First-principles data

PET-MAD-S 1.6+D3(BJ) (machine-learned potential) gives HgBe₄S₅ (I4̄m2, #119) a lowest optical phonon at the zone centre (negative if imaginary) of 22.10 cm⁻¹.
r²SCAN+rVV10 predicts that Pb₃Sn₄S₈ (C2/m, #12) has an electrons per atom (filled shells, Pb 6s) of 1.9, a band centre from the Fermi level (filled shells, Pb 6s) of -7.79 eV, an electrons per atom (filled shells, Pb 6p) of 1.5, an electrons per atom (filled shells, Sn 5s) of 1.7, a band centre from the Fermi level (filled shells, Sn 5s) of -6.48 eV and an electrons per atom (filled shells, Sn 5p) of 1.7.
r²SCAN with spin–orbit coupling gives LiSrGaP₂ (C2/m, #12) a r2SCAN gap with the coupling of 1.08 eV.
r²SCAN+rVV10 with HSE06 band edges gives Ir₃Si₄(100) deposited on SrHfO₃(010), coincidence cell 2 (remark: this method failed a lab check: a barrier's change between two metals on one substrate) an electron barrier of 1.90 eV and a hole barrier of 3.84 eV.
r²SCAN gives Ni₃Pd₂In₈ (Cmmm, #65) a states at the Fermi level per eV per atom of its element (Ni 3d) of 0.59, a states at the Fermi level per eV per atom of its element (Pd 4d) of 0.18, a states at the Fermi level per eV per atom of its element (In 5s) of 0.075 and a states at the Fermi level per eV per atom of its element (In 5p) of 0.32.
r²SCAN gives YScRuPd (F4̄3m, #216) a unscreened plasma energy of free electrons of 4.19 eV, a lowest plasmon of 11.82 eV, a plasmonic quality −ε1/ε2 at 633 nm of 0.56, a sunlight absorbed by an opaque piece of 39 %, a daylight through a 10 nm film of 37 % and a mean interband ε2 from 800 to 2500 nm of 41.
r²SCAN+rVV10 with HSE06 band edges predicts that the t-ZrO₂(001)/cubic C(100) heterojunction has a valence offset (film less substrate) of -3.83 eV and a conduction offset (film less substrate) of -3.44 eV.
r²SCAN predicts that Zn₄Sn₃GeN₈ (P1, #1) (at p = 15 GPa) (remark: without LO-TO splitting) has a top optical phonon of 778 cm⁻¹.
Boltzmann equation in r²SCAN+U predicts that LaMoO₃ (Pnma, #62) (temperature: 300) has a mean width of the phonons, as a share of their frequency, at 300 K by the Boltzmann equation in r2SCAN+U of 2.20 % and a share of the lattice thermal conductivity that is tunnelling between modes at 300 K by the Boltzmann equation in r2SCAN+U of 7.14 %.
r²SCAN+rVV10 gives CdZnSi₂As₄ (I4̄, #82) a net moment of 0.00 μB per atom.
r²SCAN predicts that TaAu₄Zn₅ (P4/mmm, #123) has an electrons per atom (filled shells, Ta 5d) of 4.5, a band centre from the Fermi level (filled shells, Ta 5d) of -2.12 eV, an electrons per atom (filled shells, Au 5d) of 9.8, a band centre from the Fermi level (filled shells, Au 5d) of -5.16 eV, an electrons per atom (filled shells, Zn 3d) of 10 and a band centre from the Fermi level (filled shells, Zn 3d) of -7.80 eV.
r²SCAN+rVV10 with HSE06 band edges gives the cubic GaN(110)/BaO₂(001) heterojunction a valence offset (film less substrate) of 0.801 eV and a conduction offset (film less substrate) of -0.0525 eV.
r²SCAN predicts that CaCu2Au4 (I4/mmm) has a colour CIELAB (L*) of 83, a colour CIELAB (a*) of 2, a colour CIELAB (b*) of 6 and a colour CIELAB (C*) of 6.
Experiment gives CeAsO4 (P21/c) a volume of 13.64 Å³/atom (293 K, diffraction). r²SCAN+U gives CeAsO4 (P21/c) a volume of 13.6 Å³ per atom.
In the lab, TbB12 (Fm-3m) shows a Debye temperature of 1245 K. r²SCAN gives TbB12 (Fm-3m) (remark: metallic, and in good metals electrons carry most of the heat) a bulk over shear modulus of 1.05, a longitudinal sound speed of 10.6 km/s, a transverse sound speed of 6.84 km/s, a mean sound speed of 7.51 km/s, a Debye temperature of 1113 K and a minimum lattice thermal conductivity of 3.3 W/(m K).
r²SCAN gives the (21-30) surface of YInO3 (P63cm) a surface energy of 1.18 J/m².
r²SCAN+rVV10 predicts that Hf3SnO8 (R-3m) (at 15 GPa) has a calculated smallest direct gap of 3.910 eV.
r²SCAN predicts that Cu₇Ge₃ (C2/m, #12) has a bulk modulus of 134 GPa.
r²SCAN with HSE06 band edges gives PtGe2 on ZnO(000-1) (remark: this method failed its lab check) an electron barrier of 0.15 eV and a hole barrier of 2.35 eV.
r²SCAN gives trirutile Al₂TeO₆ a rms displacement along one axis at 298 K (Al) of 0.055 Å, a rms displacement along one axis at 298 K (Te) of 0.043 Å and a rms displacement along one axis at 298 K (O) of 0.062 Å.
DD-RSH-CAM predicts that N vacancy in GaAlN2 (I-42d) has a transition level above valence band (+3/+2) of 0.99 eV, a transition level below conduction band (+3/+2) of 3.87 eV, a transition level above valence band (+2/+1) of 1.15 eV, a transition level below conduction band (+2/+1) of 3.72 eV, a transition level above valence band (+1/0) of 4.10 eV and a transition level below conduction band (+1/0) of 0.77 eV.
r²SCAN predicts that LaScAu₄Zn₂ (R3̄m, #166) has a states at the Fermi level per eV per atom of its element (La 5d) of 1.17, a states at the Fermi level per eV per atom of its element (La 4f) of 0.12, a states at the Fermi level per eV per atom of its element (Sc 3d) of 1.09, a states at the Fermi level per eV per atom of its element (Au 5d) of 0.070 and a states at the Fermi level per eV per atom of its element (Zn 3d) of 0.007.
r²SCAN gives Sc₂ReB₆ (Pbam, #55) a states at the Fermi level of 0.21 per eV per atom.
r²SCAN predicts that BaAuIn₂Al (I4mm, #107) has an elastic constant (C11) of 93.0 GPa, an elastic constant (C12) of 25.8 GPa, an elastic constant (C13) of 46.2 GPa, an elastic constant (C33) of 88.4 GPa, an elastic constant (C44) of 36.9 GPa and an elastic constant (C66) of 29.2 GPa.
r²SCAN shifted to the HSE06 gap predicts that Ba(SeH)F (Amm2, #38) has a refractive index at long wavelengths of 1.87, an electronic permittivity of 3.49, a refractive index at 589 nm of 1.92, a birefringence at long wavelengths of 0.019, a birefringence at 589 nm of 0.028 and a Abbe number of 25.
r²SCAN gives K₃Gd(PO₄)₂ (P2₁/m, #11) an electrons per atom (filled shells, P 3p) of 1.1, a band centre from the valence band top (filled shells, P 3p) of -4.76 eV, an electrons per atom (filled shells, O 2p) of 5.1 and a band centre from the valence band top (filled shells, O 2p) of -2.41 eV.
r²SCAN+rVV10 predicts that Ge₄SeF₆ (R3, #146) has a volume of 17.4 Å³ per atom.
r²SCAN shifted to the HSE06 gap gives K₂Pt(CN)₄Br₂ (P2₁/c, #14) a refractive index at long wavelengths of 1.80, an electronic permittivity of 3.26, a refractive index at 589 nm of 1.86, a birefringence at long wavelengths of 0.186, a birefringence at 589 nm of 0.251 and a Abbe number of 20.
r²SCAN+U gives Ca₂FeMoO₆ (C2/m, #12) a density of 4.63 g/cm³.
r²SCAN+rVV10 gives KHoO₂ (R3̄m, #166) (remark: 4f moments left out) a net moment of 0.00 μB per atom.
r²SCAN gives Sc₃MgNi (P2₁/m, #11) an energy of formation of -0.14 eV per atom.
r²SCAN predicts that weberite-type Na₂Te₂O₇ has a nearest neighbours (Te–O) of 1.83 Å and a nearest neighbours (Na–O) of 2.26 Å.